DFT results

Crystal & Space group & Theory & Remark & Result & expt. \\
\hline
Sr2CmTaO6 & P1, triclinic & r2SCAN meta-GGA & - & largest atomic moment 6.37 μB; magnetisation 0.00 T; lead of parallel spins over the best other order -6 meV per magnetic atom & - \\
BaCo3V2O8(OH)2 & R-3m & r²SCAN+U & - & largest atomic moment 2.55 μB & - \\
MnPdSb & P4/nmm & r2SCAN meta-GGA & - & largest atomic moment 4.19 μB; magnetisation 0.85 T; size of the spin polarisation at Fermi level 30 %; lead of parallel spins over the best other order 51 meV per magnetic atom & MnPdSb (C1b, F-43m): saturation moment per atom = 1.32 μB; MnPdSb (F-43m): ordered moment = 3.95 μB (for Mn, XMCD sum rules) \\
chromium orthovanadate & I41md, tetragonal & r²SCAN+U & - & largest atomic moment 2.30 μB; magnetisation 0.60 T; lead of parallel spins over the best other order 19.4 meV per magnetic atom & CrVO4 (Cmcm): ordered moment = 2.1 μB (powder, for Cr, 4.2 K, low-resolution neutron diffraction) \\
Ag3V2F14 & P3, trigonal & r²SCAN+U & the magnetic order is undecided & largest atomic moment 0.34 μB; magnetisation 0.04 T; lead of parallel spins over the best other order 0.0 meV per magnetic atom & - \\
CaTiIrO6 & P21, monoclinic & r²SCAN+rVV10 & - & largest atomic moment 0.86 μB; magnetisation 0.00 T; size of the spin polarisation at Fermi level 0.0 %; lead of parallel spins over the best other order -155 meV per magnetic atom & - \\
NaMnInS3 & P21 & r2SCAN meta-GGA & - & largest atomic moment 4.15 μB; magnetisation 0.00 T; lead of parallel spins over the best other order -47 meV per magnetic atom & - \\
half-Heusler MnIrSb & F-43m, cubic & r2SCAN meta-GGA & the magnetic order is undecided & largest atomic moment 3.80 μB; magnetisation 0.70 T; size of the spin polarisation at Fermi level 17 %; lead of parallel spins over the best other order 1 meV per magnetic atom & saturation moment per atom = 1.27 μB (C1_b half-Heusler) \\
CaLa3V4O12 & Pm & r2SCAN meta-GGA & - & largest atomic moment 1.29 μB; magnetisation 0.00 T; size of the spin polarisation at Fermi level 0.0 %; lead of parallel spins over the best other order -21 meV per magnetic atom & - \\
Tl2FeGaO4 & I-4 & r²SCAN+rVV10 & - & largest atomic moment 3.66 μB; magnetisation 0.00 T; lead of parallel spins over the best other order -9 meV per magnetic atom & - \\
Sc3B2 & P-6m2, hexagonal & r2SCAN meta-GGA & the magnetic order is undecided & largest atomic moment 0.44 μB; magnetisation 0.16 T; size of the spin polarisation at Fermi level 2 %; lead of parallel spins over the best other order 4 meV per magnetic atom & - \\
D019 Fe3Ge & P63/mmc & r2SCAN meta-GGA & - & largest atomic moment 2.67 μB; magnetisation 1.81 T; size of the spin polarisation at Fermi level 25 %; lead of parallel spins over the best other order 66 meV per magnetic atom & ordered moment = 2 μB (hexagonal kagome, Mn3Sn type, for Fe), saturation moment per atom = 1.637 μB (hexagonal DO19, 5 K, VSM magnetometry) \\
iridium dioxide & P-3m1, trigonal & r2SCAN meta-GGA & the magnetic order is undecided & largest atomic moment 0.18 μB; magnetisation 0.13 T; size of the spin polarisation at Fermi level 7 %; lead of parallel spins over the best other order 1 meV per magnetic atom & - \\
niobium tetrafluoride & I4/mmm, tetragonal & r2SCAN meta-GGA & - & largest atomic moment 0.42 μB; magnetisation 0.00 T; lead of parallel spins over the best other order -91 meV per magnetic atom & - \\
Ba3SnN & Pm-3m, cubic & r²SCAN+rVV10 & - & largest atomic moment 0.34 μB; magnetisation 0.00 T; size of the spin polarisation at Fermi level 0.0 %; lead of parallel spins over the best other order -3 meV per magnetic atom & - \\
LiMn4O8 & Cm & r²SCAN+U & - & largest atomic moment 3.24 μB; magnetisation 0.00 T; lead of parallel spins over the best other order -4 meV per magnetic atom & - \\